Simulation summary

Ba4Ag2N, (010) film, about 12 Å thick (on the ordered crystal's own axes), with Ca for the outermost Ba by HISS → computed band gap 0.0 eV
InBAl2N4 in No. 156 by AK13 → computed band gap 1.7 eV
Sr2Cu4AlSi3 in No. 115 by DFT (r2SCAN) → computed band gap 0.0 eV
Au2CuAgIn4Te8 in No. 38, biaxially strained by +3% in the (001) plane, cell otherwise fixed by hybrid DFT (HSE06) → computed band gap 0.2 eV
KSbSe2 in No. 2 by DFT (LDA) → computed band gap 1.1 eV
HfSnSe3 in No. 148 by hybrid DFT (HSE06) → computed band gap 1.0 eV
Ba6AgAu2P in No. 146 by hybrid DFT (HSE06) → computed band gap 0.0 eV
MnCr2TeO8 in Cmmm by hybrid DFT (HSE06) → computed band gap 1.5 eV
beta-As2Te3 in No. 166, [0001] axis strained by +2.4%, remaining dimensions unchanged by HSE06+D3 → computed band gap 0.5 eV [experimental value: unstrained As2Te3 (C2/m): band gap = 1.0 eV (298 K)]
Ba5P4 in No. 64 by r2SCAN+rVV10 → computed band gap 1.1 eV
HoRuGe in No. 62 by DFT (r2SCAN) (remark: 4f levels left out) → computed band gap 0.0 eV
CoSbS in P213 by hybrid DFT (HSE06) → computed band gap 1.4 eV [experimental value: CoSbS (Pbca): optical gap = 0.62 eV (roughly, below 200 K, by extrapolating the optical absorption edge, on a single crystal)]